Simulation summary

Within DFT-LDA, VSe2 [#160] (at 4 GPa) is found to have a density of states within about 0.2 eV of the Fermi level of 0.996 states/eV per atom, a mean Fermi velocity of 2.093 10⁵ m/s, a spin polarisation near the Fermi level of -6.20 % and a largest spin moment on one atom of 0.178 μB.
Within MS2, VPt [#129] is found to have a density of states within about 0.2 eV of the Fermi level of 0.798 states/eV per atom and a mean Fermi velocity of 3.768 10⁵ m/s.
Within mTASK, MoPt2-type WPt2(010) (t_film = 3.9 Å) is found to have a density of states within about 0.2 eV of the Fermi level of 1.018 states/eV per atom.
Within GGA-PBEsol, Lu5Se4P [#139] is found to have a density of states within about 0.2 eV of the Fermi level of 0.366 states/eV per atom.
SrAl4 [#139] (using the SrMg4 cell parameters) was studied in WC, where its density of states within about 0.2 eV of the Fermi level equals 0.581 states/eV per atom.
Zr6RuIn(10-10) [#148] (t_film = 11.7 Å) was studied in HSE, where its density of states within about 0.2 eV of the Fermi level equals 0.824 states/eV per atom.
A thin (100)-oriented layer of FePt2Ni8 (thickness ≈ 12 Å, indices referred to the ordered cell, Pd substituted for the outermost Pt) was studied in GGA-PBEsol, where its density of states within about 0.2 eV of the Fermi level equals 1.153 states/eV per atom, its spin polarisation near the Fermi level equals -69.17 % and its largest spin moment on one atom equals 2.815 μB.
TaNbTe4 [R3m] was studied in r²SCAN, where its density of states within about 0.2 eV of the Fermi level equals 0.702 states/eV per atom.
SrFe2Sb2 [#164] (using the SrMn2Sb2 cell parameters) was studied in HSE (remark: doubtful: it relaxed to a cell whose proportions differ from the given one's by over 8%), where its density of states within about 0.2 eV of the Fermi level equals 0.286 states/eV per atom, its spin polarisation near the Fermi level equals -29.97 % and its largest spin moment on one atom equals 3.580 μB.
Within HSE, Zr2Ge(001) [#129] (t_film = 7.7 Å) is found to have a density of states within about 0.2 eV of the Fermi level of 0.995 states/eV per atom.
Within HSE, Ca2Mg3Pd2 [#12] (biaxial ε∥ = +2%, (001) plane) is found to have a density of states within about 0.2 eV of the Fermi level of 0.415 states/eV per atom, an energy relative to the unstrained cell of 3.591 meV/atom and a mean in-plane stress, positive in tension of 1.277 GPa.
ScPd2Zn2 [#164] was studied in revTPSS, where its density of states within about 0.2 eV of the Fermi level equals 0.498 states/eV per atom.
FeNiZn2 [#123] was studied in MS-PBEl, where its density of states within about 0.2 eV of the Fermi level equals 0.498 states/eV per atom, its mean Fermi velocity equals 4.296 10⁵ m/s, its spin polarisation near the Fermi level equals -37.18 % and its largest spin moment on one atom equals 2.602 μB.
SrLaCo [#63] was studied in r²SCAN, where its density of states within about 0.2 eV of the Fermi level equals 1.123 states/eV per atom.
EuMnCoP2 [#119] was studied in MS-B86bl, where its density of states within about 0.2 eV of the Fermi level equals 0.734 states/eV per atom, its spin polarisation near the Fermi level equals 46.36 % and its largest spin moment on one atom equals 6.478 μB.
Within GGA-PBEsol, BaPtSn3 [#107] (using the BaPtGe3 cell parameters) is found to have a density of states within about 0.2 eV of the Fermi level of 0.278 states/eV per atom, a Drude plasma energy (mean over directions) of 4.739 eV, a Drude plasma energy (in the basal plane) of 5.000 eV, a Drude plasma energy (along c) of 4.170 eV, a resistivity times mean free path, ρλ (mean over directions) of 17.94 10⁻¹⁶ Ω m² and a resistivity times mean free path, ρλ (in the basal plane) of 16.54 10⁻¹⁶ Ω m².
Within GGA-PBEsol, Sc2Mn2Ga2C [#12] is found to have a density of states within about 0.2 eV of the Fermi level of 0.597 states/eV per atom.
Within PBEsol+SOC, MnCoGe [#194] is found to have a density of states within about 0.2 eV of the Fermi level of 0.792 states/eV per atom, a largest spin moment on one atom of 2.493 μB and a largest orbital moment on one atom, in size of 0.021 μB. As measured, MnCoGe (P63/mmc) has an ordered moment of 2.4 μB (hexagonal Ni2In-type, for Mn, NMR).
Within HSE06+D3(BJ), Zr3SeTe5 [#156] is found to have a density of states within about 0.2 eV of the Fermi level of 0.194 states/eV per atom, a shear modulus (Hill average) of 30.76 GPa, a Young's modulus (Hill average) of 72.44 GPa, an elastic constant C11 of 88.80 GPa, an elastic constant C12 of 15.22 GPa and an elastic constant C13 of 15.14 GPa.
Within GGA-PBEsol, Sr2ZnGa2 [C2/m] is found to have a density of states within about 0.2 eV of the Fermi level of 0.636 states/eV per atom, a shear modulus (Hill average) of 22.00 GPa, a Young's modulus (Hill average) of 55.46 GPa, a Poisson's ratio (Hill average) of 0.261, a longitudinal speed of sound in a polycrystal of 3.695 km/s and a transverse speed of sound in a polycrystal of 2.102 km/s.
Within SCAN+rVV10, CrB-type VB [Cmcm] (-2.25% uniaxial strain along [100], other dimensions held) is found to have a density of states within about 0.2 eV of the Fermi level of 0.279 states/eV per atom, a mean Fermi velocity of 4.367 10⁵ m/s, an energy relative to the unstrained cell of 8.017 meV/atom and a uniaxial stress, positive in tension of -13.42 GPa.
Within OFR2, RuCu3Al5 [#119] (uniaxial [100] strain of +2.4%) is found to have a density of states within about 0.2 eV of the Fermi level of 0.485 states/eV per atom.
Within r²SCAN, PdSi2 [#12] is found to have a density of states within about 0.2 eV of the Fermi level of 0.250 states/eV per atom.
Within GGA-PBEsol, NbW2CN2 [#38] (uniaxial ε_[100] = -3%, ε⊥ = 0) is found to have a density of states within about 0.2 eV of the Fermi level of 0.298 states/eV per atom, an energy relative to the unstrained cell of 27.34 meV/atom and a uniaxial stress, positive in tension of -28.66 GPa.
Within MS-B86bl, the (001) surface of PtBiS [P213] (9.4 Å film) is found to have a density of states within about 0.2 eV of the Fermi level of 0.363 states/eV per atom.
L12 PtNi3 (biaxial ε∥ = +0.5%, (001) plane) was studied in r²SCAN, where its density of states within about 0.2 eV of the Fermi level equals 1.230 states/eV per atom, its mean Fermi velocity equals 2.979 10⁵ m/s, its spin polarisation near the Fermi level equals -74.60 %, its largest spin moment on one atom equals 0.884 μB, its energy relative to the unstrained cell equals 0.585 meV/atom and its mean in-plane stress, positive in tension equals 1.494 GPa.
NiCuIn4 [#123] was studied in WC, where its density of states within about 0.2 eV of the Fermi level equals 0.361 states/eV per atom.
Within GGA-PBEsol, V6MoFe [#123] (biaxial ε∥ = +2.4%, (001) plane) is found to have a density of states within about 0.2 eV of the Fermi level of 1.016 states/eV per atom, an energy relative to the unstrained cell of 16.54 meV/atom and a mean in-plane stress, positive in tension of 8.535 GPa.
TiV4Pt5(110) [#123] (t_film = 3.8 Å) was studied in r²SCAN, where its density of states within about 0.2 eV of the Fermi level equals 1.192 states/eV per atom.
Within DFT-LDA, ThAu2Si2(100) [#139] (t_film = 8.6 Å) is found to have a density of states within about 0.2 eV of the Fermi level of 0.504 states/eV per atom.
Within GGA-PBEsol, Ti4W [#11] is found to have a density of states within about 0.2 eV of the Fermi level of 1.560 states/eV per atom, a shear modulus (Hill average) of 30.81 GPa, a Young's modulus (Hill average) of 86.01 GPa, a Poisson's ratio (Hill average) of 0.396, a longitudinal speed of sound in a polycrystal of 4.826 km/s and a transverse speed of sound in a polycrystal of 2.004 km/s.
Within SCAN+rVV10, IrRh2In4(10-11) [#166] (t_film = 11.5 Å) is found to have a density of states within about 0.2 eV of the Fermi level of 0.575 states/eV per atom.